According to PBEsol, coesite (SiO2) (space group #15) (+1.2% biaxial strain in the (100) plane) has an ε_s of 5.3. Experimentally, unstrained SiO2 (amorphous, fused quartz) has a static permittivity of 3.9 (at 1 MHz).
According to r2SCAN+D3(BJ)-ATM, tetragonal BaO2 (space group #139) (+1.5% uniaxial strain along [001], other dimensions held) has an ε_s of 14.1. Measurements on unstrained BaO2 (C11, I4/mmm) find a static permittivity of 10.7 (at 2 MHz).
At the r2SCAN level, paracostibite CoSbS shows an ε_s of 26.4.
According to r2SCAN+U and HSE06, Cr3FeZn2O8 (space group #166) has an ε_s of 10.5.
According to r2SCAN, AuLaO3 (space group #57) has an ε_s of 13.7.
At the PBEsol level, rock-salt MgSe (space group #225) (+2.4% uniaxial strain along [001]) shows an ε_s of 19.3.
According to r2SCAN and r2SCAN+rVV10, AuCsTe (space group #51) has an ε_s of 8.2.
At the PBEsol level, Ca2NaSbO (space group #123) (remark: doubtful) shows an ε_s of 23.7.
At the r2SCAN level, RuBa2H6 (space group #225) shows an ε_s of 10.7.
At the r2SCAN and r2SCAN+rVV10 level, W3Se2S4 (space group #156) shows an ε_s of 10.7.
According to r2SCAN, CaB2SiO6 (space group #148) has an ε_s of 8.4.
According to r2SCAN and r2SCAN+rVV10, C8H22Al2F2N2O8P2 (space group #2) has an ε_s of 3.9.
At the r2SCAN level, Nb2CaO6 (space group #12) shows an ε_s of 15.0. Experimentally, Nb2CaO6 (Pbcn) has a static permittivity of 22.8 (298 K, component 11, at 5-500 kHz).
According to r2SCAN, TaLi3O4 (space group #12) (+2% biaxial strain in the (001) plane, other dimensions held) has an ε_s of 86.3.
According to r2SCAN, V2O5 (space group #12) has an ε_s of 16.1. As measured, V2O5 (Pmmn) has a static permittivity of 14.
According to PBEsol, ZnCdMg2Se3S (space group #8) has an ε_s of 8.6.
At the r2SCANh level, SnCs2As2 (space group #72) shows an ε_s of 10.3.
At the r2SCAN and r2SCAN+rVV10 level, Bi2Cs3Br9 perovskite shows an ε_s of 9.5. Experimentally, Bi2Cs3Br9 (P-3m1) has a static permittivity of 11.75 (single crystal).
At the r2SCAN level, CuPrS2 (space group #14) shows an ε_s of 18.2.
According to r2SCAN and r2SCAN+rVV10, NbN2F5 (space group #44) has an ε_s of 3.6.
At the PBEsol level, OsAsSb (space group Pmn21) (remark: doubtful) shows an ε_s of 34.5.
According to r2SCAN+U and HSE06, Sr2NiP2O8 (space group #14) has an ε_s of 8.3.
According to r2SCAN, Al3NdPb2O8 (space group #224) has an ε_s of 13.8.
According to PBEsol, HgMg3S4 (space group #215) (+3% biaxial strain in the (110) plane) has an ε_s of 9.3.